{"compound": "Bi4GeTe7", "space_group": "No. 164", "method": "HSE06", "calculated band gap [eV]": 0.96, "experimental value": "band gap 0.17 eV (layered, alternating Bi2Te3 quintuple and GeBi2Te4 septuple layers, PbBi4Te7 type, single crystal, 23 K, ARPES)"}
{"compound": "γ′-GaSe", "system": "valence-band holes", "method": "HSE06 + SOC", "thermopower S with 1e+18 carriers/cm³ at 300 K [uV/K]": 424, "thermopower S with 1e+19 carriers/cm³ at 300 K [uV/K]": 232, "thermopower S with 1e+20 carriers/cm³ at 300 K [uV/K]": 80, "thermopower S with 1e+21 carriers/cm³ at 300 K [uV/K]": 19}